DFT results

We ran DFT-r2SCAN on GaIrV (space group P-62m) and found that its shear modulus is 95.4 GPa, its Young's modulus is 248 GPa, its Poisson ratio is 0.30, its density is 12.3 g/cm³, its hydrostatic bulk modulus is 206 GPa and its universal anisotropy index is 0.33.
We ran r²SCAN+rVV10 on CuLaBaS3 (space group Pnma) and found that its mean on site force constant (Ba) is 74 N/m, its mean on site force constant (La) is 135 N/m, its mean on site force constant (Cu) is 56 N/m and its mean on site force constant (S) is 99 N/m.
When MgGaAlTe2Se2 (space group P1) is calculated with r²SCAN+rVV10 and r²SCAN (remark: signs depend on the cell's orientation), the piezoelectric strain coefficient (d11) is -0.8 pC/N, the piezoelectric strain coefficient (d12) is 1.0 pC/N, the piezoelectric strain coefficient (d13) is -0.7 pC/N, the piezoelectric strain coefficient (d14) is 3.6 pC/N, the piezoelectric strain coefficient (d15) is 0.6 pC/N and the piezoelectric strain coefficient (d16) is -0.6 pC/N.
When CsCl-type CuZr is calculated with DFT-r2SCAN, the states at the Fermi level per eV per atom of its element (Zr 4d) is 0.70 and the states at the Fermi level per eV per atom of its element (Cu 3d) is 0.10.
When CaMgSn (space group P63mc) is calculated with DFT-PBEsol, the lattice constant a is 4.888 Å, the lattice constant c is 7.516 Å, the density is 3.910 g/cm³ and the mean distance to the nearest neighbour is 2.999 Å.
When LuYH2ClI3 (space group P3m1) (2 + 2 superlattice) is calculated with MACE-MPA-0+D3(BJ) (machine-learned potential), the formation energy is -1.63 eV per atom.
When AgMg4La (space group P-62m) is calculated with DFT-r2SCAN (remark: metallic, and in good metals electrons carry most of the heat), the bulk over shear modulus is 2.29, the longitudinal sound speed is 4.31 km/s, the transverse sound speed is 2.27 km/s, the mean sound speed is 2.53 km/s, the Debye temperature is 260 K and the minimum lattice thermal conductivity is 0.58 W/(m K).
We ran DFT-HSE06 on GaAlY6Se4 (space group C2/m) (+1% biaxial strain in the (001) plane) and found that its volume is 25.0 Å³ per atom.
When a random alloy of V0.5Ir0.5O2 (space group P42/mnm) is calculated with r²SCAN+U, the formation energy is -1.74 eV per atom.
We ran DFT-HSE06 on Ta6HfMg3O20 (space group Cmmm) and found that its calculated least direct gap is 4.58 eV, its density is 7.97 g/cm³ and its energy above competing phases is 17 meV/atom.
We ran DFT-r2SCAN on AmAl2Si2O8 (space group P-3c1) and found that its electron mass (in the ab plane) is 0.44 m_e and its electron mass (along c) is 0.48 m_e.
When CoYF6 (space group C2) is calculated with DFT-HSE06, the sizes of the largest moments within atomic spheres (Co) is 3.23 μB and the sizes of the largest moments within atomic spheres (F) is 0.11 μB.
We ran r²SCAN+rVV10 on Mo2SSeTe2 (space group R3m) (+2.4% biaxial strain in the (0001) plane) and found that its strain normal to the (0001) plane is -1.564 %.
We ran r²SCAN+rVV10 with HSE06 band edges on the point defect V_Rb in ScTbRb2Te4 (space group P2/m) (site 1a at 0 0 0, in the growth that favours it most) (remark: further charges may be stable) and found that its formation energy with Fermi level in mid gap is -0.05 eV.
When a-SiAlOx (Si:Al = 87:13) is calculated with r²SCAN with HSE06's shift (remark: a learned potential made the glass), the calculated Tauc gap is 7.238 eV and the refractive index at 633 nm is 1.476.
When SrGeS2 (space group Pm) is calculated with DFT-r2SCAN, the mean longitudinal polar phonon is 30 meV.
When PdTe2 (palladium ditelluride) (space group Pnma) is calculated with r²SCAN+rVV10, the bulk modulus is 70 GPa. Experiment gives PdTe2 (trigonal CdI2 type, P-3m1) a bulk modulus of 102 GPa (high-pressure X-ray diffraction).
We ran DFT-r2SCAN on Ir2RuY3 (space group P-3m1) and found that its volume is 19.8 Å³ per atom.
When Ga2Hf (space group I41/amd) is calculated with HSE06 + spin-orbit coupling, the undoped carriers of each sign (300 K) is 3.4e+21 per cm³, the undoped carriers of each sign (600 K) is 3.4e+21 per cm³ and the undoped carriers of each sign (900 K) is 3.4e+21 per cm³.
When CuRuBa2N (space group P4/mmm) is calculated with r²SCAN+rVV10, the resistivity times mean free path along worst axis is 42.0 ×10⁻¹⁶ Ω m².
We ran HSE06+D3(BJ) on InGaS2 (space group R3m) and found that its calculated smallest direct gap is 1.978 eV.
We ran DFT-HSE06 on the point defect Li_Mg in Mg5Rb2As4 (space group Cmcm) (site 4c at 0 0.01 0.25) (remark: further charges may be stable) and found that its transition level above valence band (0/-1) is 0.33 eV and its transition level below conduction band (0/-1) is 1.77 eV.
When 1L-W0.5Mo0.5Se2/1L-WSeS is calculated with r²SCAN+rVV10 with HSE06 band edges, the electron barrier from the lower sheet into the upper is 0.306 eV.
We ran DFT-HSE06 on the point defect V_Si in alpha-quartz silica (space group P3221) (remark: v_Si(-3) may not be converged; v_Si(-4) may not be converged) and found that its transition level above valence band (-3/-4) is 5.43 eV and its transition level below conduction band (-3/-4) is 2.35 eV.
When Cs3Na2VF9 (space group C2/m) is calculated with r²SCAN+U, the magnetisation is 0.044 T.
We ran r²SCAN+rVV10 on I4/mcm Fe2B(001) on P213 RuGe(100) (remark: this method failed a lab check: work of separation) and found that its work of separation is 3.90 J/m².
We ran r²SCAN+rVV10 on SnCs2Te3 (space group P-1) and found that its field gradient Vzz (Sn) is -11.0 ×10²¹ V/m² and its field gradient's asymmetry (Sn) is 0.92.
We ran DFT-r2SCAN on the Ta 4f core level of Ru3Ta (space group P-6m2) (reference: tantalum, in space group 229) and found that its binding energy from the Fermi level is 21.91 eV, its binding energy shift is 0.31 eV, its initial state part of the shift is 0.26 eV and its screening part of the shift is 0.05 eV.
When the C2/m Y2Si2O7(110)/Fd-3m Ge(100) interface, coincidence cell 2 is calculated with r²SCAN+rVV10, the work of separation is 0.792 J/m², the shortest distance across is 2.00 Å and the interface dipole is -0.957 eV.
When BiRhTeO6 (space group P-31c) is calculated with DFT-r2SCAN, the bulk modulus is 154 GPa.
When GaAuZr4N2 (space group P-6m2) is calculated with DFT-r2SCAN, the reflectance (450 nm) is 47 %, the reflectance (550 nm) is 54 %, the reflectance (633 nm) is 56 % and the reflectance (650 nm) is 57 %.
When the point defect Si_Bi in Bi2O2S (bismuth oxysulfide) (space group Pnnm) is calculated with r²SCAN, against HSE06's band edges, the defect's deepest level, from the nearer band edge is 0.40 eV.